Simulation summary

r²SCAN+rVV10+SOC predicts that Zr3Au2Cd [P4/mmm] (on the lattice of Zr3Au2In) has a calculated band-gap energy of 0.00 eV. DFT-HSE06 gives Fr4K2ICl5 [P-3m1] a calculated band-gap energy of 4.40 eV. DFT-r2SCAN gives Zr4RhGa [I422] a calculated band-gap energy of 0.00 eV. DFT-HSE06 gives CdHg2Zn2Te5 [R3m] a calculated band-gap energy of 0.88 eV. DFT-HSE06 gives FrAuBr3 [I4/mmm] a calculated band-gap energy of 0.84 eV. DFT-r2SCAN predicts that La2Ga3Al [Fmmm] has a calculated band-gap energy of 0.00 eV. r²SCAN+U gives AgNi2TeO6 [P1] a calculated band-gap energy of 0.24 eV. DFT-PBEsol predicts that the Nb3VN4(11-20) surface [P3m1] (4.7 Å film) has a calculated band-gap energy of 0.00 eV. r²SCANh predicts that RbCa3ZnPAs2 [Pmm2] has a calculated band-gap energy of 0.92 eV. DFT-HSE06 predicts that CdHg4S5 [I-4] has a calculated band-gap energy of 0.72 eV. r²SCAN+U predicts that RbCoVF6 [C2/c] has a calculated band-gap energy of 1.62 eV. HLE17 gives GaAl2As3 [Imm2] (at 2 GPa) a calculated band-gap energy of 1.95 eV. GW (G0W0 from r²SCAN) predicts that Y3InO6 [R-3] has a calculated band-gap energy of 5.71 eV. As measured, Y1.5In0.5O3 (alloy, Ia-3) has a band gap of 4.7 eV (film, UV-vis transmission). DFT-HSE06 gives C8H4Cl12CuN6 [P-1] a calculated band-gap energy of 3.84 eV. rev-vdW-DF2 gives alpha-tin selenide (+2.25% shear strain between [010] and [001]) a calculated band-gap energy of 0.51 eV. When unstrained SnSe (orthorhombic GeS type, Pnma) is measured, the band gap is 0.9 eV. DFT-HSE06 gives LaOSe [Cmce] a calculated band-gap energy of 1.39 eV. HSE12 gives beta-molybdenum digermanide a calculated band-gap energy of 0.00 eV. Experimentally, MoGe2 (phase not stated) has a band gap of 0 eV (metallic, no gap). DFT-HSE06 gives Tl2SrSe2 [R-3m] a calculated band-gap energy of 1.82 eV. r²SCAN+SOC predicts that Ag6Cu [R-3] has a calculated band-gap energy of 0.00 eV. DFT-HSE06 predicts that Bi2ZrS5 [Cmcm] has a calculated band-gap energy of 1.80 eV. DFT-HSE06 gives weberite-type Sm3TaO7 [Cmcm] (remark: 4f levels left out) a calculated band-gap energy of 5.11 eV. HSE06+D3 gives aluminum monotelluride [R-3m] a calculated band-gap energy of 1.26 eV. DFT-HSE06 predicts that Li2BaCoO4 [I-42m] has a calculated band-gap energy of 2.75 eV. DFT-HSE06 predicts that SrCoAs2O7 [P21/c] has a calculated band-gap energy of 4.22 eV.